Simulation summary

[r2SCAN] lithium dihydrogen arsenate (LiH2AsO4) [Pna2_1]: vibrational entropy at 50 K = 12.0 J/(mol K), vibrational entropy at 100 K = 35.2 J/(mol K), vibrational entropy at 200 K = 80.8 J/(mol K), vibrational entropy at 298 K = 120.8 J/(mol K), vibrational entropy at 600 K = 216.0 J/(mol K), vibrational entropy at 1000 K = 301.6 J/(mol K)
[r2SCAN] Ba2ZrNbO6 [Fm-3m]: direction-averaged CLTE at 300 K = 6.727 ppm/°C, Grüneisen γ(300 K) = 1.458, constant-pressure heat capacity at 300 K = 209.6 J/(mol K), 298.15 K entropy = 231.8 J/(mol K)
[r2SCAN] KHgCdF6 [P312]: ΔE_hull = 107 meV per atom, cohesive energy (E_coh) = 2.87 eV per atom, DOS(EF) = 0.82 per eV per atom, Sommerfeld parameter γ from the bare DOS at EF = 17.28 mJ/(mol K²), density = 4.73 g cm⁻³, formation enthalpy with spin-orbit coupling = -2.019 eV per atom
[r²SCAN+U] Yb2CuOsO6 [C2/m]: ΔE_hull = 84 meV per atom, DOS(EF) = 1.17 per eV per atom, Sommerfeld parameter γ from the bare DOS at EF = 27.6 mJ/(mol K²), density = 9.69 g cm⁻³, formation enthalpy with spin-orbit coupling = -2.255 eV per atom
[r2SCAN] Mg2BiN [R-3m]: ΔE_hull = 29 meV per atom, cohesive energy (E_coh) = 3.24 eV per atom, DOS(EF) = 0.10 per eV per atom, Sommerfeld parameter γ from the bare DOS at EF = 0.92 mJ/(mol K²), density = 6.41 g cm⁻³, formation enthalpy with spin-orbit coupling = -0.605 eV per atom
[r²SCAN, harmonic, at constant volume] Sc3GeN2 [P-3m1]: constant-volume heat capacity at 298 K (r2SCAN, harmonic approximation) = 121.2 J/(mol K)
[PBEsol+DMFT] Cr3Si-type Mo3Al, -2% uniaxial strain along [111]: γel = 4.408 mJ/(mol K²)
[r2SCAN] LiTmSiO4 [Pnma]: vibrational entropy at 50 K = 8.4 J/(mol K), vibrational entropy at 100 K = 31.5 J/(mol K), vibrational entropy at 200 K = 81.9 J/(mol K), vibrational entropy at 298 K = 126.0 J/(mol K), vibrational entropy at 600 K = 225.4 J/(mol K), vibrational entropy at 1000 K = 308.7 J/(mol K)
[r2SCAN] Ca2Mg2CuP3 [P6_3/mmc]: vibrational entropy at 50 K = 12.0 J/(mol K), vibrational entropy at 100 K = 55.2 J/(mol K), vibrational entropy at 200 K = 147.2 J/(mol K), vibrational entropy at 298 K = 215.2 J/(mol K), vibrational entropy at 600 K = 347.2 J/(mol K), vibrational entropy at 1000 K = 447.2 J/(mol K)
[r2SCAN] amorphous W9Si alloy (remark: a learned potential made the glass; some cells are partly ordered): Fermi-level density of states = 0.60 per eV per atom, bare linear-in-T coefficient of the electronic specific heat = 1.7 ×10⁻⁴ k_B/K per atom
[PBEsol+DMFT] CrW3C2N2 [P3m1]: γel = 7.128 mJ/(mol K²)
[r2SCAN] Y2Ni2In [Cmmm]: vibrational entropy at 50 K = 22.0 J/(mol K), vibrational entropy at 100 K = 71.5 J/(mol K), vibrational entropy at 200 K = 145.0 J/(mol K), vibrational entropy at 298 K = 192.0 J/(mol K), vibrational entropy at 600 K = 277.5 J/(mol K), vibrational entropy at 1000 K = 341.0 J/(mol K)
[r2SCAN] Cu3ZnCr8Se16 [R3m]: constant-volume heat capacity at 50 K = 182 J/(mol K), constant-volume heat capacity at 100 K = 431 J/(mol K), constant-volume heat capacity at 200 K = 608 J/(mol K), constant-volume heat capacity at 298 K = 655 J/(mol K), constant-volume heat capacity at 600 K = 686 J/(mol K), constant-volume heat capacity at 1000 K = 694 J/(mol K)
[PBEsol] AuCu3-type YTl3 [Pm-3m]: lowest ω_opt(Γ) (< 0 if imaginary) = 60.15 cm⁻¹, direction-averaged CLTE at 300 K = 19.99 ppm/°C, Grüneisen γ(300 K) = 2.120, constant-pressure heat capacity at 300 K = 103.72 J/(mol K), 298.15 K entropy = 210.68 J/(mol K)
[PBEsol+DMFT] YNbAsO [P4/nmm]: γel = 6.196 mJ/(mol K²)
[r2SCAN] MnFe2 [C2/m]: ΔE_hull = 72 meV per atom, cohesive energy (E_coh) = 4.11 eV per atom, DOS(EF) = 0.68 per eV per atom, Sommerfeld parameter γ from the bare DOS at EF = 4.83 mJ/(mol K²), density = 7.49 g cm⁻³
[PBEsol+DMFT] RhP [Pnma]: γel = 1.952 mJ/(mol K²)
[r2SCAN] Sr2Ag(BO3)2 [C2/m]: vibrational entropy at 50 K = 20 J/(mol K), vibrational entropy at 100 K = 69 J/(mol K), vibrational entropy at 200 K = 160 J/(mol K), vibrational entropy at 298 K = 230 J/(mol K), vibrational entropy at 600 K = 382 J/(mol K), vibrational entropy at 1000 K = 510 J/(mol K)
[r2SCAN] Pt3AlB [R-3c]: ΔE_hull = 6 meV per atom, cohesive energy (E_coh) = 5.99 eV per atom, DOS(EF) = 0.14 per eV per atom, Sommerfeld parameter γ from the bare DOS at EF = 1.70 mJ/(mol K²), density = 15.18 g cm⁻³, formation enthalpy with spin-orbit coupling = -0.585 eV per atom
[PBEsol+DMFT] iron tetraboride (FeB4) [P6_3/mmc]: γel = 9.135 mJ/(mol K²); vs expt.: FeB4 (Pnnm): Sommerfeld coefficient = 10.2 mJ/(mol K²) (from the specific heat)
[r2SCAN] Ce5Ho3N8 [R-3m]: ΔE_hull = 25 meV per atom, DOS(EF) = 0.73 per eV per atom, Sommerfeld parameter γ from the bare DOS at EF = 27.7 mJ/(mol K²), density = 8.72 g cm⁻³, net magnetisation (Ho-4f moments not included) = 0.00 μB per formula unit
[PBEsol+DMFT] Mg3HfTi2Ag6 [Cmmm], -2% uniaxial strain along [100]: γel = 38.00 mJ/(mol K²)
[r2SCAN] LaWON2 [P2_1/c]: ΔE_hull = 0.0 meV per atom, cohesive energy (E_coh) = 6.71 eV per atom, DOS(EF) = 0.13 per eV per atom, Sommerfeld parameter γ from the bare DOS at EF = 1.55 mJ/(mol K²), density = 9.57 g cm⁻³, formation enthalpy with spin-orbit coupling = -1.832 eV per atom
[r²SCAN+rVV10] a-AlSiBON (25.8 at.% Al, 13.7 at.% Si, 3.4 at.% B, 28.5 at.% O and 28.5 at.% N) (remark: a learned potential made the glass): S_vib at T = 300 K = 1.42 k_B per atom, phonon zero-point energy = 102 meV per atom
[r2SCAN] LaY3O6 [Ia-3]: constant-volume heat capacity at 50 K = 29 J/(mol K), constant-volume heat capacity at 100 K = 87 J/(mol K), constant-volume heat capacity at 200 K = 170 J/(mol K), constant-volume heat capacity at 298 K = 206 J/(mol K), constant-volume heat capacity at 600 K = 237 J/(mol K), constant-volume heat capacity at 1000 K = 245 J/(mol K)
[r²SCAN, harmonic] ordered BeGe0.5Si0.5N2 [I-42m]: r2SCAN ratio of the top to the bottom of the first phonon gap (1 if gapless) = 1.11, vibrational zero-point energy at the r²SCAN level = 109.9 meV per atom, harmonic vibrational entropy at 298 K from r2SCAN = 34.0 J/(mol K)
[r2SCAN] Cu2PdAlSe4 [I-42m]: ΔE_hull = 109 meV per atom, cohesive energy (E_coh) = 3.62 eV per atom, DOS(EF) = 0.57 per eV per atom, Sommerfeld parameter γ from the bare DOS at EF = 10.72 mJ/(mol K²), density = 5.55 g cm⁻³
[r2SCAN] Ni2CuZn [P4/mmm]: ΔE_hull = 30 meV per atom, cohesive energy (E_coh) = 3.76 eV per atom, DOS(EF) = 0.59 per eV per atom, Sommerfeld parameter γ from the bare DOS at EF = 5.60 mJ/(mol K²), density = 9.12 g cm⁻³
[r²SCAN+rVV10] La5PTe5 [C2/m]: ΔE_hull = 49 meV per atom, cohesive energy (E_coh) = 5.22 eV per atom, DOS(EF) = 0.40 per eV per atom, Sommerfeld parameter γ from the bare DOS at EF = 10.4 mJ/(mol K²), density = 5.85 g cm⁻³, formation enthalpy with spin-orbit coupling = -1.835 eV per atom
[r2SCAN] Ag2CuInF6 [P2_1/c]: ΔE_hull = 126 meV per atom, cohesive energy (E_coh) = 3.53 eV per atom, DOS(EF) = 0.27 per eV per atom, Sommerfeld parameter γ from the bare DOS at EF = 6.3 mJ/(mol K²), density = 6.13 g cm⁻³
[r2SCAN] strontium selenide (SrSe) [P6_3/mmc]: 298.15 K entropy = 82.40 J/(mol K)
[r2SCAN] MnCo3As4 [P2/m]: ΔE_hull = 62 meV per atom, cohesive energy (E_coh) = 3.83 eV per atom, DOS(EF) = 0.40 per eV per atom, Sommerfeld parameter γ from the bare DOS at EF = 7.52 mJ/(mol K²), density = 7.56 g cm⁻³